Computed values

Crystal & Symmetry & Case & Theory & Remark & Result & lab value \\
\hline
RbSr2NbO5 & Immm & - & r2SCAN & - & Nb–O nearest-neighbor distance 2.00 angstrom; Sr–O nearest-neighbor distance 2.47 angstrom; Rb–O nearest-neighbor distance 3.08 angstrom & - \\
Mg3ZnBeTe5 & P21 & - & r2SCAN+rVV10 & - & net magnetization 0.0 μB per atom & - \\
BaCoIrO$_{6}$ & P312 & - & r2SCAN+U & - & calculated band gap 0.3 eV & - \\
SeOF$_{2}$ & Pca2$_{1}$ & - & r2SCAN+rVV10 & - & energy above the convex hull 0.0 meV/atom; cohesive energy 3.30 eV/atom; density 3.59 g/cm³ & - \\
HgZn$_{4}$STe$_{4}$ & R3m & (11$\bar{2}$0) surface plane, 6.4 Å film & HSE06 & - & surface IP 5.8 eV & - \\
La2Cu4P3 & I-4m2 & - & MACE-MPA-0 (machine-learned potential) & - & volume per atom 18 A^3/atom & - \\
EuV$_{2}$O$_{6}$(IO$_{3}$) & Pbcm & - & r2SCAN & - & volume per atom 14 A^3/atom & volume 13.63 Å³/atom (100 K, diffraction) \\
InAl4N5 & Imm2 & -1% biaxial strain in the (001) plane & r2SCAN & - & energy difference ΔE with respect to the unstrained lattice 2.063 meV/atom; average in-plane stress (tensile positive) -2.792 GPa & - \\
LiSrYS$_{3}$ & C2/m & - & r2SCAN & - & E$_{form}$ -2.2 eV/atom & - \\
delafossite LuAgO$_{2}$ & - & hole carriers & r2SCAN+SOC & - & Seebeck coefficient at 900 K and a carrier concentration of 1e+18 cm⁻³ 816 μV/K; Seebeck coefficient at 900 K and a carrier concentration of 1e+19 cm⁻³ 618 μV/K; Seebeck coefficient at 900 K and a carrier concentration of 1e+20 cm⁻³ 420 μV/K; Seebeck coefficient at 900 K and a carrier concentration of 1e+21 cm⁻³ 227 μV/K & - \\
K$_{2}$BiF$_{8}$ & C2/m & - & r2SCAN & - & magnitude of e²qQ/h at the Bi site 87.8 MHz; highest Bi NQR frequency 13.5 MHz & - \\
orthorhombic SiP & Cmc21 & - & HSE06+SOC & - & intrinsic σ/τ along the a axis at 900 K 0.00019 ×10¹⁸ per Ω m s; relaxation-time-normalized electrical conductivity of the undoped crystal parallel to the b axis at 900 K 0.00012 ×10¹⁸ per Ω m s; undoped conductivity σ along lattice vector c divided by scattering time τ at 900 K 7.9e-05 ×10¹⁸ per Ω m s & - \\
GdCrTeO6 & P-31c & at 600 K & r2SCAN+U & - & a-axis lattice thermal conductivity of a single 100 nm grain 4.3 W/(m·K); b-axis κ$_{ph}$ within one 100 nm crystallite 4.3 W/(m·K); c-axis lattice thermal conductivity of a single 100 nm grain 3.3 W/(m·K) & - \\
BaZnF$_{4}$ & Cmc2$_{1}$ & - & r2SCAN & - & Kurtz–Perry effective second-harmonic generation coefficient d$_{KP}$ 0.05 pm/V; largest nonlinear optical coefficient d with fundamental and second harmonic polarised in the same direction 0.08 pm/V; Miller's ratio 0.019 pm/V & - \\
Dy2O3 & P-3m1 & Dy vacancy & HSE06 & further charges may be stable; 4f levels left out & transition level ε(1−/3−) measured from the VBM 1.52 eV; transition level ε(1−/3−) measured down from the CBM 4.22 eV & - \\
Ca$_{2}$V$_{2}$O$_{7}$ & P$\bar{1}$ & - & r2SCAN & - & electron polaron level depth (E$_{CBM}$ − ε$_{pol}$) 1.80 eV; self-trapping energy of the electron polaron 0.86 eV; V-site electron polaron level below the conduction band edge 1.80 eV & - \\
AgAlTe$_{2}$(110)/CdSnAs$_{2}$(110) & - & - & r2SCAN+rVV10 with dielectric-dependent hybrid r2SCAN band edges & not checked against measurements & valence band offset ΔE$_{v}$ (positive if lower in CdSnAs$_{2}$) -0.37 eV; conduction band offset ΔE$_{c}$ (positive if lower in CdSnAs$_{2}$) 1.72 eV & - \\
La3O4Br & Cmcm & at 300 K & r2SCAN & - & phonon frequency below which 50% of the heat is carried 70 1/cm; phonon frequency below which 90% of the heat is carried 202 1/cm & - \\
Rb3SrMn2F9 & P-3m1 & - & r2SCAN+U shifted to the HSE06 gap & - & photon energy at which the direct absorption coefficient reaches 1 μm⁻¹ 6.77 eV; calculated absorption onset energy minus bandgap 1.62 eV; photon energy at which the direct absorption coefficient reaches 10 μm⁻¹ 7.78 eV; direct-transition absorption coefficient α(589 nm) 0.00 per μm; photovoltaic efficiency limit of a 0.5 μm film from direct optical transitions 0.0 % & - \\
Mg$_{2}$HfPb & P4/mmm & - & r2SCAN & - & volume per atom 22 A^3/atom & - \\
ZnGa$_{2}$Te$_{2}$Se$_{2}$ & P1 & - & r2SCAN+rVV10 and r2SCAN & - & highest longitudinal piezoelectric constant e 0.11 C m⁻²; effective d$_{33}$ along the optimum direction 2.0 pC/N; maximum shear piezoelectric charge constant 3.2 pC/N; magnitude of the hydrostatic piezoelectric coefficient d$_{h}$ 0.5 pC/N; longitudinal piezoelectric g constant maximised over direction 21.2 mV m/N; largest electromechanical coupling k_t² 0.2 % & - \\
TaAs(101) on InSiTe$_{3}$(0001) & - & - & r2SCAN+rVV10 with HSE06 band edges & this method failed a lab check: a barrier's change between two metals on one substrate & Schottky barrier to the conduction band 0.16 eV; Schottky barrier to the valence band 0.71 eV & - \\
LaY$_{2}$RhAl$_{3}$Si$_{2}$ & Amm2 & - & r2SCAN & metallic, and in good metals electrons carry most of the heat & K/G 1.46; longitudinal wave velocity 5.99 km s⁻¹; shear wave velocity 3.58 km s⁻¹; Debye velocity 3.96 km s⁻¹; Debye temperature θ$_{D}$ 433 K; κ$_{ph}$,min 0.98 W/(m·K) & - \\
NiSn$_{3}$F$_{9}$ & Cc & - & r2SCAN+U & - & volume per atom 16 A^3/atom & - \\
Cs$_{2}$KScSb$_{2}$ & Ibam & - & r2SCAN+rVV10 shifted to the HSE06 gap & - & calculated absorption onset energy minus bandgap 0.02 eV; photon energy at which the direct absorption coefficient reaches 10 μm⁻¹ 2.28 eV; direct-transition absorption coefficient α(589 nm) 7.2 per μm; photovoltaic efficiency limit of a 0.5 μm film from direct optical transitions 26.3 % & - \\
RbAuO$_{2}$ & Cmcm & at 600 K & r2SCAN & - & median free path of the heat carriers 4.9 nm; median heat-carrier speed 3.2 km s⁻¹; median lifetime of the phonons responsible for heat conduction 1.2 ps & - \\
Gd5Y11O24 & P1 & (001) surface, ending in O over YO, O and Y2O, from the bulk band edges & HSE06 & - & surface IP 5.9 eV & - \\
La$_{2}$Rh$_{3}$CuAs$_{4}$ & P$\bar{4}$m2 & - & r2SCAN & - & E$_{form}$ -1.0 eV/atom & - \\
IrAlF$_{6}$ & R$\bar{3}$ & - & HSE06 & - & calculated direct band gap 4.460 eV; isotropic shear modulus μ (Hill approximation) 43.07 GPa; Young's modulus E in the Hill approximation 97.21 GPa; stiffness matrix element C11 91.63 GPa; stiffness matrix element C12 -12.06 GPa; stiffness matrix element C13 38.81 GPa & - \\
ZnCoAl4O8 & F-43m & - & PET-OMat-S (machine-learned potential) & - & lowest zone-centre optic mode frequency (negative when imaginary) 185.7 1/cm & - \\
Ba2BiRuO6 & P63/mmc & 99Ru Mössbauer spectrum & r2SCAN & - & isomer shift (IS) at the Ru site relative to Ru metal 0.06 mm/s; Ru quadrupole interaction eQV_zz 0.07 mm/s; electric field gradient V$_{zz}$ at Ru 0.90 ×10²¹ V/m²; (V$_{xx}$ − V$_{yy}$)/V$_{zz}$ at the Ru site 0.10 & - \\
Ti$_{3}$FeCo$_{4}$ & P4/mmm & - & r2SCAN & - & site-resolved magnetic moment (Fe) 3.16 μB & - \\